{"compound": "orthorhombic La₃CuO₂S₃", "space_group": "Pnma", "experiment": "volume 19.20 Å³/atom (diffraction)", "method": "vdW-DF2", "volume [Å³/atom]": 21.0}
{"compound": "monoclinic ScSbF₆", "space_group": "C2", "method": "r2SCAN+rVV10", "density [g/cm³]": 3.63, "energy above competing phases [meV/atom]": 28, "cohesive energy [eV/atom]": 4.91}
{"compound": "tetragonal Al₂AsP", "space_group": "I4̄2d", "method": "r²SCAN", "powder d [pm/V]": 17.1, "largest d with pump and harmonic polarised alike [pm/V]": 23.3, "Miller ratio [pm/V]": 0.055}
{"compound": "I4/mcm V5Si3(100) on Fm-3m YSe(100)", "method": "r2SCAN+rVV10", "work of separation [J/m²]": 2.08, "shortest distance across [Å]": 2.47, "contact potential [eV]": 0.874}
{"compound": "V6O13", "space_group": "C2/m", "method": "r2SCAN+U", "states at the Fermi level per eV per atom of its element (V 3d)": 0.23, "states at the Fermi level per eV per atom of its element (O 2p)": 0.035}
{"compound": "ZnTa2O6", "space_group": "Pbcn", "method": "r²SCAN", "density [g/cm³]": 8.53, "energy above competing phases [meV/atom]": -17, "cohesive energy [eV/atom]": 6.62}
{"compound": "tetragonal Ti₂Co₃Zn", "space_group": "P4/mmm", "method": "r²SCAN", "resistivity times mean free path along worst axis [×10⁻¹⁶ Ω m²]": 108}
{"compound": "tetragonal SrPt₂B₂C", "space_group": "I4/mmm", "method": "r²SCAN", "permittivity at 633 nm (ε1)": 5.0, "permittivity at 633 nm (ε2)": 20}
{"compound": "triclinic Ga₇AlO₁₂", "space_group": "P1̄", "system": "oxygen interstitial (Oᵢ), at the chemical potential limit most favorable to the defect", "method": "r2SCAN with HSE06 band edges", "remark": "further charges may be stable", "formation energy with Fermi level at valence band top (charge +2) [eV]": 1.58, "formation energy with Fermi level at valence band top (charge +1) [eV]": 2.25, "formation energy with Fermi level at valence band top (charge 0) [eV]": 3.41, "formation energy with Fermi level at valence band top (charge -1) [eV]": 6.71, "formation energy with Fermi level at valence band top (charge -2) [eV]": 9.81}
{"compound": "rutile MoO₂", "method": "r2SCAN+U", "quadrupole coupling size (O) [MHz]": 0.624, "highest NQR line (O) [MHz]": 0.180}
{"compound": "Sr4NF5", "space_group": "Immm", "system": "at 300 K", "method": "r²SCAN", "lattice thermal conductivity (a) [W/(m K)]": 5.0, "lattice thermal conductivity (b) [W/(m K)]": 2.5, "lattice thermal conductivity (c) [W/(m K)]": 2.4}
{"compound": "Ca7Ni4Sn13", "space_group": "P4/m", "system": "(131) surface, ending in Ni over Ni and Sn", "method": "r²SCAN", "outer atoms move out from slab middle (Ni) [Å]": -0.57}
{"compound": "hexagonal PrZn₃P₃", "space_group": "P6₃/mmc", "method": "r²SCAN", "remark": "4f levels left out", "energy above hull [meV/atom]": 0.0, "density [g/cm³]": 5.04}
{"compound": "tetragonal PtAsBr", "space_group": "P4₂/mmc", "method": "r2SCAN+rVV10", "electrons per atom (filled shells, Br 4p)": 5.4, "band centre from the Fermi level (filled shells, Br 4p) [eV]": -2.75}
{"compound": "orthorhombic ZrAs₂", "space_group": "Pnma", "method": "r²SCAN", "bulk modulus [GPa]": 117}
{"compound": "Co5PdSe8", "space_group": "F-43m", "method": "HSE06", "computed band gap [eV]": 0.00}
{"compound": "tetragonal Cs₂AgF₄", "system": "(100)-oriented surface, 11.1 Å thick film", "method": "optPBE-vdW", "work function [eV]": 5.09}
{"compound": "rhombohedral CaPbF₆", "space_group": "R3̄", "method": "G0W0+BSE", "binding energy of the lowest direct exciton [eV]": 3.156, "energy of the lowest bright exciton [eV]": 5.320, "refractive index at 589 nm with excitons": 1.459}
{"compound": "monoclinic NaAsS₂", "space_group": "P2₁/c", "experiment": "volume 23.13 Å³/atom (diffraction)", "method": "r²SCAN", "volume [Å³/atom]": 23.6}
{"compound": "monoclinic SrSnO₃", "space_group": "P2₁/c", "experiment": "SrSnO3 (Pnma): volume 13.07 Å³/atom (diffraction)", "method": "r²SCAN", "volume [Å³/atom]": 14.0}
{"compound": "tetragonal Li₂UPd₅", "space_group": "I4/mmm", "method": "r²SCAN", "energy of formation [eV/atom]": -0.54}
{"compound": "orthorhombic HfRhAs", "space_group": "Pnma", "method": "r²SCAN", "lattice constant a [Å]": 6.578, "lattice constant b [Å]": 3.901, "lattice constant c [Å]": 7.564, "density [g/cm³]": 12.19, "mean distance to the nearest neighbour [Å]": 2.569, "shortest distance between two atoms [Å]": 2.485}
{"compound": "tetragonal YCu₄", "space_group": "I4/mmm", "method": "HISS", "computed band gap [eV]": 0.00}
{"compound": "tetragonal SrBi₂Ta₂O₉", "experiment": "SrBi2Ta2O9 (orthorhombic layered perovskite, Cmc21): density 8.785 g/cm³ (theoretical density from lattice constants)", "method": "r²SCAN", "energy above hull [meV/atom]": 21, "cohesive energy [eV/atom]": 6.00, "density [g/cm³]": 8.93, "formation energy with spin-orbit coupling [eV/atom]": -2.510}
{"compound": "amorphous Ta51Si26Ti23 oxide", "method": "r2SCAN+rVV10", "remark": "a learned potential made the glass", "density [g/cm³]": 5.53}
{"compound": "SnSi7", "space_group": "Cm", "method": "GW (G0W0 from HSE06)", "computed band gap [eV]": 0.93}
{"compound": "In3Al2PSb4", "space_group": "R3m", "method": "GAM", "lowest optical phonon at the zone centre (negative if imaginary) [cm⁻¹]": 30.35}
{"compound": "trigonal Ba₃Sc₂WO₉", "space_group": "P3̄m1", "method": "r²SCAN", "strongest infrared line [cm-1]": 228, "strongest infrared line's intensity [km/mol]": 3873, "total infrared intensity [km/mol]": 18978, "highest polar longitudinal frequency [cm-1]": 772}
{"compound": "ZnSeO4", "space_group": "Pmn21", "method": "HSE06", "computed band gap [eV]": 4.53}
{"compound": "monoclinic Ti₆RuGa₃", "space_group": "P2₁/m", "method": "r²SCAN", "states at the Fermi level per eV per atom of its element (Ti 3d)": 0.81, "states at the Fermi level per eV per atom of its element (Ru 4d)": 0.17, "states at the Fermi level per eV per atom of its element (Ga 4s)": 0.008, "states at the Fermi level per eV per atom of its element (Ga 4p)": 0.14}
{"compound": "triclinic Ba₂InSn₈", "space_group": "P1̄", "method": "r²SCAN", "nearest neighbours (Sn–Sn) [Å]": 2.91, "nearest neighbours (In–Sn) [Å]": 2.94, "nearest neighbours (Ba–Sn) [Å]": 3.53}
{"compound": "Th(SO4)(OH)2", "space_group": "Pnma", "method": "r²SCAN", "highest polar longitudinal frequency [cm-1]": 3737}